{"formula": "NbLaBa2O6", "sg": "No. 148", "xc": "HSE06+BSE", "remark": "doubtful", "binding energy of the first direct exciton [eV]": 0.689, "spectral position of the lowest-energy bright exciton [eV]": 4.283, "RI at 589 nm (incl. excitons)": 2.235}
{"formula": "BaAuNaSe2", "sg": "No. 13", "xc": "DFT (r2SCAN)", "average volume per atom [Å3/atom]": 30.0}
{"formula": "In4Ag2PdBa", "sg": "No. 166", "xc": "DFT (r2SCAN)", "Ba 5d partial density of states at the Fermi level per eV per Ba atom": 0.56, "Pd 4d partial density of states at the Fermi level per eV per Pd atom": 0.21, "Ag 4d partial density of states at the Fermi level per eV per Ag atom": 0.060, "In 5s partial density of states at the Fermi level per eV per In atom": 0.051, "In 5p partial density of states at the Fermi level per eV per In atom": 0.46}
{"formula": "C8H6Cd2I4N4", "sg": "No. 14", "xc": "r²SCAN+rVV10", "CB effective mass m_n* within the layers [m_0]": 11, "electron effective mass m_n* (density of states) [m_0]": 9.3, "effective conduction band density of states (300 K) [cm^-3]": 7.2e+20, "energy difference between the first and second conduction bands [eV]": 0.00, "effective mass of a hole (m*_h) [m_0]": 4.3, "hole mass m_h along the layers [m_0]": 3.0}
{"formula": "K2YF5 (potassium yttrium pentafluoride)", "sg": "No. 62", "case": "T = 300 K", "xc": "DFT (r2SCAN)", "third-order force as a percentage of the second-order force for classical thermal displacements": 22, "percent 4-phonon contribution to τ⁻¹ of heat-carrying phonons": 13, "coherence contribution to lattice thermal conductivity in percent": 32}
{"formula": "δ-Al3Pd2", "case": "T = 600 K", "xc": "DFT (r2SCAN)", "median phonon mean free path for heat conduction [nm]": 35, "median v_g (heat carriers) [km/s]": 3.3, "median relaxation time of heat-carrying phonons [ps]": 9.7}
{"formula": "CrMn3O6", "sg": "No. 148", "xc": "r²SCAN+U", "average phonon frequency of the Mn atoms [cm⁻¹]": 256, "average phonon frequency of the Cr atoms [cm⁻¹]": 320, "average phonon frequency of the O atoms [cm⁻¹]": 441}
{"formula": "EuCo3O6", "sg": "C2/m", "xc": "r²SCAN+U", "Eu 5d partial density of states at the Fermi level per eV per Eu atom": 0.003, "Eu 4f partial density of states at the Fermi level per eV per Eu atom": 1.33, "Co 3d partial density of states at the Fermi level per eV per Co atom": 0.13, "O 2p partial density of states at the Fermi level per eV per O atom": 0.074}
{"formula": "Zn3Cd2O5", "sg": "No. 8", "case": "+2.4% [100] uniaxial strain, lateral dimensions fixed", "xc": "hybrid DFT (HSE06)", "remark": "without LO-TO splitting", "top zone-centre optical mode [cm⁻¹]": 528}
{"formula": "Ca2AsPS6", "sg": "No. 146", "case": "(0001) biaxial strain, ε = +0.5%", "xc": "MACE-MPA-0+D3(BJ) (machine-learned potential)", "average volume per atom [Å3/atom]": 23.1}
{"formula": "Ni11Sc3Si4", "sg": "No. 194", "xc": "DFT (r2SCAN)", "Sc 3d partial density of states at the Fermi level per eV per Sc atom": 0.61, "Ni 3d partial density of states at the Fermi level per eV per Ni atom": 0.73, "Si 3p partial density of states at the Fermi level per eV per Si atom": 0.43}
{"formula": "WIr2Pt", "sg": "Ama2", "xc": "DFT (r2SCAN)", "elastic stiffness C11 [GPa]": 584, "elastic stiffness C12 [GPa]": 234, "elastic stiffness C13 [GPa]": 258, "elastic stiffness C22 [GPa]": 593, "elastic stiffness C23 [GPa]": 224, "elastic stiffness C33 [GPa]": 559}
{"formula": "BaS(100)/GdVO4(110) junction", "xc": "r²SCAN+rVV10", "ideal work of separation (W_sep) [J m⁻²]": 0.499, "shortest nearest-neighbour distance across the interface [angstrom]": 2.71, "interface dipole barrier [eV]": -0.910}
{"formula": "P63/mmc MoSe2(0001) on P3121 GeO2(10-10)", "xc": "r²SCAN+rVV10", "ideal work of separation (W_sep) [J m⁻²]": 0.268}
{"formula": "Cu3Sb0.625As0.375S4", "sg": "No. 121", "case": "randomly substituted solid solution", "xc": "hybrid DFT (HSE06)", "computed direct band gap [eV]": 0.57, "computed bowing constant of the band gap [eV]": 0.08}
{"formula": "Ba4AsSe3", "sg": "No. 221", "xc": "DFT-PBEsol", "compression modulus [GPa]": 39}
{"formula": "MoKH2Cl8", "sg": "No. 2", "xc": "r²SCAN+U+rVV10 shifted to the HSE06 gap", "computed offset of the absorption onset above the band gap [eV]": 0.52, "lowest photon energy with direct absorption coefficient α_dir ≥ 10 μm⁻¹ [eV]": 2.32, "optical absorption coefficient for vertical transitions at a wavelength of 589 nm [per μm]": 1.4, "η_max of an ideal 0.5 μm thick solar cell (direct transitions only) [%]": 19.1}
{"formula": "Y3LuO6", "sg": "No. 5", "case": "Zr at the Y position, 4c site (0.22, 0.53, 0.47), most favorable growth conditions for this defect", "xc": "r²SCAN with HSE06 band edges", "ΔE_f(q = +1) with the Fermi energy at the VBM [eV]": -4.22, "ΔE_f(q = -1) with the Fermi energy at the VBM [eV]": 6.07}
{"formula": "Cu4Mn", "sg": "No. 87", "xc": "DFT (r2SCAN)", "imaginary part of the dielectric constant due to interband transitions at 0.5 eV": 7.9, "imaginary part of the dielectric constant due to interband transitions at 0.75 eV": 5.7, "imaginary part of the dielectric constant due to interband transitions at 1 eV": 8.2, "imaginary part of the dielectric constant due to interband transitions at 1.25 eV": 13, "imaginary part of the dielectric constant due to interband transitions at 1.5 eV": 16, "imaginary part of the dielectric constant due to interband transitions at 2 eV": 15}
{"formula": "CH4 (methane)", "sg": "No. 217", "case": "at 1.5 GPa", "xc": "r²SCAN+D3(BJ)", "remark": "without LO-TO splitting", "top zone-centre optical mode [cm⁻¹]": 3175}
{"formula": "InGaS2Te", "sg": "Cc", "xc": "DFT-PBEsol", "formation energy from the elements [eV per atom]": -0.47}
{"formula": "KTi2SbO6", "sg": "C2/c", "xc": "DFT (r2SCAN)", "avg. Bader vol. (K) [Å^3]": 18.5, "avg. Bader vol. (Ti) [Å^3]": 8.6, "avg. Bader vol. (Sb) [Å^3]": 21.9, "avg. Bader vol. (O) [Å^3]": 17.8}
{"formula": "CoPt4", "sg": "R-3m", "xc": "DFT (r2SCAN)", "remark": "metallic, and in good metals electrons carry most of the heat", "bulk/shear modulus ratio": 3.31, "longitudinal sound velocity [km/s]": 4.31, "S-wave velocity V_S [km/s]": 2.00, "mean sound speed [km/s]": 2.25, "T_Debye [K]": 275, "minimum lattice thermal conductivity [W m⁻¹ K⁻¹]": 0.77}
{"formula": "Heusler SnNi2Sc", "measured": "volume = 15.10 Å³/atom (diffraction)", "xc": "LAK", "average volume per atom [Å3/atom]": 15.7}
{"formula": "CoS2O8", "sg": "No. 1", "xc": "r²SCAN+U", "effective density of states in the valence band at 300 K [cm^-3]": 7.1e+20, "VB1–VB2 splitting in the spin channel of the VBM [eV]": 0.07, "energy distance to the opposite-spin VBM [eV]": 0.05}
{"formula": "W2Ac2O7", "sg": "No. 88", "xc": "r²SCAN+U", "compression modulus [GPa]": 178}
{"formula": "CuRaO2", "sg": "No. 63", "xc": "DFT (r2SCAN)", "ΔE_hull [meV per atom]": 0.0, "cohesive energy [eV per atom]": 4.51, "density ρ [g/cc]": 7.56, "ΔH_f (incl. SOC) [eV per atom]": -1.752}
{"formula": "RhMnCl6", "sg": "No. 5", "xc": "MS-PBEl", "remark": "doubtful: it includes the strain energy of another functional's geometry", "formation energy from the elements [eV per atom]": -0.80}
{"formula": "AlFr3H6", "sg": "No. 225", "xc": "DFT (r2SCAN)", "electron effective mass m_n* (density of states) [m_0]": 0.93, "effective conduction band density of states (300 K) [cm^-3]": 2.3e+19, "energy difference between the first and second conduction bands [eV]": 1.35, "effective mass of a hole (m*_h) [m_0]": 1.1, "DOS effective mass m*_DOS (holes) [m_0]": 8.8, "effective density of states in the valence band at 300 K [cm^-3]": 6.5e+20}
{"formula": "Mg2CuAu4In", "sg": "R-3m", "xc": "DFT (r2SCAN)", "mean imaginary dielectric constant ε₂ due to interband transitions at wavelengths of 800 to 2500 nm": 36}
{"formula": "MnZrSi", "sg": "No. 62", "xc": "DFT (r2SCAN)", "remark": "may be too low, without LO-TO splitting", "upper limit of the phonon spectrum [cm⁻¹]": 388}
{"formula": "Ni3Mn2VP6O24", "sg": "No. 146", "xc": "r²SCAN+U", "number of electrons in occupied 3d states per Ni atom": 8.1, "mean energy of the filled nickel 3d states measured from the Fermi level [eV]": -2.63, "number of electrons in occupied 3d states per Mn atom": 5.0, "mean energy of the filled manganese 3d states measured from the Fermi level [eV]": -3.11, "number of electrons in occupied 3d states per V atom": 2.8, "mean energy of the filled vanadium 3d states measured from the Fermi level [eV]": -4.86}